Calculated properties

crystal	space group	method	remark	result	observed
corundum-type Tl2O3	-	r2SCAN	-	cell volume per atom 14.4 A^3/atom	Tl2O3 (Ia-3): volume = 14.61 Å³/atom (diffraction)
ordered Sn0.25Ge0.5Si0.25Se2	P-4	sX-LDA	-	calculated direct band gap 1.990 eV	-
BaYbZn2Sn2 intermetallic	P-3m1	HSE06	-	calculated energy band gap 0.00 eV	-
Nd3Ti4O12	Pnma	r2SCAN+U shifted to the HSE06 gap	4f levels left out	calculated blueshift of the absorption onset from the bandgap 0.17 eV; direct absorption edge (α = 10 μm⁻¹) 1.85 eV; maximum theoretical PV efficiency for a 0.5-micrometer-thick absorber (direct absorption only) 24.2 %	-